DFT results

As measured, MoNiO4 (C2/m) has a = 9.592, b = 8.755, c = 7.655 Å (powder, X-ray diffraction, on the paper's own axes).
Q: What does HSE06 hybrid DFT give for alpha-MoNiO4 ((001) plane strained biaxially by +2.4%)?
A: The lattice constant a is 9.829 Å, the lattice constant b is 8.995 Å, the lattice constant c is 7.525 Å, the density is 4.806 g/cm³, the mean distance to the nearest neighbour is 1.818 Å and the shortest distance from Ni to its first shell of neighbours is 2.015 Å.

Task: estimate the PBE0 result for a complex of substitutional nitrogen on the oxygen site and substitutional tin on the indium site in GaInO4Zn (P2/m) (compositionally ordered alloy) (remark: N_O–Sn_In(+5) may not be converged; N_O(+4) may not be converged).
Answer: binding energy (positive if they attract) (N_O(+4) + Sn_In(+1) → N_O–Sn_In(+5)) -1.28 eV

Task: estimate the r2SCAN+rVV10 result for Ag2BaCl8Os (P-1).
Answer: formation energy -1.21 eV per atom

Task: estimate the r2SCAN+rVV10 result for CuAl3P2Se2 (P-4m2).
Answer: formation energy -0.73 eV per atom

Q: What does r2SCAN meta-GGA give for Mg6RuZn12 (R-3)?
A: The unscreened plasma energy of free electrons is 4.67 eV, the least unscreened plasma energy over polarisations is 4.10 eV, the lowest plasmon is 12.61 eV, the plasmonic quality −ε1/ε2 at 633 nm is 0.75, the sunlight absorbed by an opaque piece is 26 % and the daylight through a 10 nm film is 17 %.

Task: estimate the rev-vdW-DF2 result for Cs3Li2MgPSSe (Pmn21).
Answer: volume 27.6 Å³ per atom

Task: estimate the r2SCAN meta-GGA result for NiY2 (Cmc21).
Answer: field gradient Vzz (Ni) 2.38 ×10²¹ V/m², field gradient's asymmetry (Ni) 0.92, quadrupole coupling size (Ni) 9.30 MHz and highest NQR line (Ni) 5.27 MHz

Q: What does r2SCAN meta-GGA give for FrNp2O6 (P-1)?
A: The formation energy is -3.03 eV per atom.

Q: What does r2SCAN+rVV10 give for C10H10Cl2N2O2 (P21)?
A: The hole mass (along a) is 1.4 m_e.

Q: What does PET-OMAD-S (machine-learned potential) give for AsGaO4 (F-43m)?
A: The lowest optical phonon at the zone centre (negative if imaginary) is -156.8 cm⁻¹.

Q: What does G0W0+BSE give for AsCoO4 (P2/m)?
A: The energy of the lowest bright exciton is 4.034 eV.

Task: estimate the r2SCAN meta-GGA result for HfPdGe (F-43m).
Answer: formation energy -0.78 eV per atom

Task: estimate the r2SCAN meta-GGA result for Gd5Si3 (P63/mcm).
Answer: electrons per atom (filled shells, Gd 5d) 2.1, band centre from the Fermi level (filled shells, Gd 5d) -1.86 eV, electrons per atom (filled shells, Gd 4f) 7.0, band centre from the Fermi level (filled shells, Gd 4f) -5.28 eV, electrons per atom (filled shells, Si 3p) 3.1 and band centre from the Fermi level (filled shells, Si 3p) -1.79 eV

Task: estimate the r2SCAN+rVV10 result for C7H5BrO2 (C2/c).
Answer: mean Bader basin volume (C) 9.8 Å³, mean Bader basin volume (H) 5.1 Å³, mean Bader basin volume (O) 15.9 Å³ and mean Bader basin volume (Br) 34.3 Å³

Q: What does r2SCAN meta-GGA give for Hf6In2N (Fm-3m)?
A: The field gradient Vzz (Hf) is -34.4 ×10²¹ V/m², the field gradient's asymmetry (Hf) is 0.00, the quadrupole coupling size (Hf) is 2802 MHz, the highest NQR line (Hf) is 600 MHz, the field gradient Vzz (In) is 0.00 ×10²¹ V/m² and the field gradient Vzz (N) is 0.00 ×10²¹ V/m².

Q: What does r2SCAN meta-GGA give for pyrochlore Gd2Hf2O7?
A: The net magnetic moment is 0.00 μB per atom.

Q: What does r2SCAN+rVV10 give for I2ORu (Immm)?
A: The largest atomic moment is 0.68 μB, the magnetisation is 0.00 T, the size of the spin polarisation at Fermi level is 0.00 % and the lead of parallel spins over the best other order is -52.9 meV per magnetic atom.

Q: What does r2SCAN meta-GGA give for Ac2MgTiS6 (C2/m)?
A: The energy above hull is 22 meV/atom, the cohesive energy is 5.15 eV/atom, the density is 5.28 g/cm³ and the formation energy with spin-orbit coupling is -2.026 eV/atom.

Q: What does r2SCAN+rVV10 give for Se3Sn2 (R-3c)?
A: The unscreened plasma energy of free electrons is 2.57 eV, the least unscreened plasma energy over polarisations is 2.22 eV, the lowest plasmon is 1.28 eV, the width of clear window above plasmon is 0.00 eV, the sunlight absorbed by an opaque piece is 59 % and the daylight through a 10 nm film is 34 %.

Task: estimate the r2SCAN meta-GGA result for Sn 3d in 1T-S2Sn (reference: white tin, in space group 141).
Answer: binding energy from the valence band top 485.14 eV, binding energy shift 0.24 eV, initial state part of the shift -0.73 eV and screening part of the shift 0.97 eV

Q: What does r2SCAN meta-GGA give for Ni2RuZn (P4/mmm)?
A: The bulk modulus is 206 GPa.

Task: estimate the r2SCAN meta-GGA result for C4Nb3Ta2 (C2/m).
Answer: elastic constant (C44) 161 GPa, elastic constant (C55) 148 GPa, elastic constant (C66) 200 GPa, elastic constant (C15) 14.4 GPa, elastic constant (C25) -4.3 GPa and elastic constant (C35) 49.4 GPa

Task: estimate the r2SCAN meta-GGA result for MgSe4Zr2 (P2/m) (remark: metallic, and in good metals electrons carry most of the heat).
Answer: bulk over shear modulus 1.58, longitudinal sound speed 4.60 km/s, transverse sound speed 2.69 km/s, mean sound speed 2.99 km/s, Debye temperature 313 K and minimum lattice thermal conductivity 0.69 W/(m K)

Task: estimate the HSE06 hybrid DFT result for CuNaPRb (P21/m).
Answer: computed band gap 1.57 eV

Q: What does DFT (PBEsol) give for Ca2O3Zn (Immm) (remark: doubtful)?
A: The hole mass (harmonic mean over directions) is 1.117 m_e.

Task: estimate the v2-sregTM result for CaZn (Cmcm).
Answer: density of states within about 0.4 eV of the Fermi level 0.763 states/eV per atom

As measured, Nb5O17Sr5 (Pnnm) has a volume of 13.62 Å³/atom (295 K, diffraction).
Task: estimate the r2SCAN meta-GGA result for Nb5O17Sr5 (Pnnm).
Answer: volume 13.7 Å³ per atom

Task: estimate the r2SCAN+rVV10 with HSE06 band edges result for a film of cubic Laves phase PrMg2 (100) on cubic SnF3 (100) (remark: this method failed a lab check: a barrier's change between two metals on one substrate; 4f levels left out).
Answer: electron barrier 0.359 eV and hole barrier 3.61 eV

Q: What does r2SCAN meta-GGA give for ordered TiGe1.5Si0.5 (C2221)?
A: The plasma energy is 5.0 eV, the root mean square Fermi speed is 0.66 ×10⁶ m/s, the states of both spins at Fermi level is 0.33 per eV per atom, the electron phonon coupling lambda is 0.30, the transport electron phonon coupling is 0.31 and the phonon energy below which half of the transport coupling lies is 24 meV.

Q: What does r2SCAN+rVV10 give for Ba8Rh2Au (C2/m)?
A: The exfoliation energy is 36.4 meV/Å², the exfoliation energy is 226 meV/atom, the layer states at Fermi level is 0.82 per eV per atom, the layer work function is 2.49 eV and the layer thickness between outermost nuclei is 4.76 Å.

Measurements on Ca3O7Ti2 (Cmc21) find a density of 3.75 g/cm³ (annealed at 1200 C).
Q: What does r2SCAN meta-GGA give for Ca3O7Ti2 (Cmcm)?
A: The energy above hull is 20 meV/atom, the cohesive energy is 6.35 eV/atom and the density is 3.82 g/cm³.

Q: What does EAM (force field) give for Ta2W4Mo (R-3m) (+1.6% uniaxial strain along [0001])?
A: The volume is 16.5 Å³ per atom.